DFT results

crystal  space group  method  mean atomic volume [Å3/atom]  experimental value
Cs2Bi2ZnSe5  Pnma  r2SCAN+rVV10  33  volume 32.58 Å³/atom (153 K, diffraction)